DFT results

## MgGaAlO4 [P4122]
DFT (r2SCAN) results
static k value: 8.6

## Cs4PbCl6 [R-3c]
r2SCAN and r2SCAN+rVV10 results
static k value: 7.1

## Ca2Ru3O8 [C2/m]
r2SCAN and HSE06 results
static k value: 14.5

## MgZn2S3 [Imm2]
DFT (r2SCAN) results
static k value: 7.8

## Al4GaN5 [Immm], biaxially strained by -3.6% in the (001) plane, cell otherwise fixed
DFT (r2SCAN) results
static k value: 16.8

## Mg14MnFeO16 [Pmmm]
r2SCAN+U and HSE06 results
static k value: 10.7

## Ba2CaC3N6 [C2/m]
DFT-PBEsol results
static k value: 9.4

## LaPbSbO6 [P312], at 5 gigapascals
BLYP results
static k value: 15.5

## CsNaGe2H6 [Pm]
DFT-PBEsol results
static k value: 9.7

## K2CuF4 [Cmce]
r2SCAN and HSE06 results
static k value: 6.6

## In2O3 [C2/m], fixed Sc2O3 cell
DFT (r2SCAN) results
static k value: 14.9

## layered perovskite Nd2Ti2O7
PBE+D3 results
static k value: 38.7
experiment: static permittivity = 36.5 (ceramic, at 9.1 GHz)

## Ca3(SeO4)(TeO3)2 [P21]
DFT (r2SCAN) results
static k value: 9.4

## NaGaSi2O6 clinopyroxene
DFT (r2SCAN) results
static k value: 7.5

## Li3NbO4 [P2/c]
DFT (r2SCAN) results
static k value: 20.8
experiment: Li3NbO4 (phase not stated): static permittivity = 15.8 (ceramic, at microwave frequency, sintered at 930 °C for 2 h)

## In2GaAl2N5 [Cm]
DFT (r2SCAN) results
static k value: 10.2

## NaBaIrH6 [F-43m]
DFT (r2SCAN) results
static k value: 9.3

## YOF [Pnma]
DFT (r2SCAN) results
static k value: 11.4

## SrY2O4 [Cmcm]
DFT (r2SCAN) results
static k value: 18.0
experiment: SrY2O4 (Pnma): static permittivity = 15.4 (polycrystal, microwave measurement at 11 GHz)

## CsInW2O8 [P-3m1], (10-10) plane strained biaxially by -1%
DFT-PBEsol results
static k value: 6.0

## BaSr2CaS4 [P2/m]
DFT-PBEsol results
static k value: 13.9

## Fr4Na4TeSe3 [I4mm]
DFT-PBEsol results
static k value: 10.0

## Bi3W2SbO12 [P1]
DFT (r2SCAN) results
static k value: 52.1

## CsSmZnTe3 [Cmcm]
r2SCAN and r2SCAN+rVV10 results
static k value: 11.9

## In3Ga2AlP6 [Pmm2]
DFT-PBEsol results
remark: doubtful
static k value: 13.1

## apatite-type Sr5(AsO4)3F
DFT (r2SCAN) results
static k value: 9.6

## Na3SrB5O10 [P-1]
DFT (r2SCAN) results
static k value: 7.3

## K4Ru(NO2)6 [R-3]
DFT (r2SCAN) results
static k value: 5.5

## LiIBr2 [R-3m]
DFT-PBEsol results
remark: doubtful
static k value: 12.3

## Ba3Y2Cu2PtO10 [C2/m]
r2SCAN and HSE06 results
static k value: 14.9

## Ca5Ge2N6 [C2/c]
DFT (r2SCAN) results
static k value: 20.6

## SrBOF3 [P21/c]
DFT (r2SCAN) results
static k value: 9.4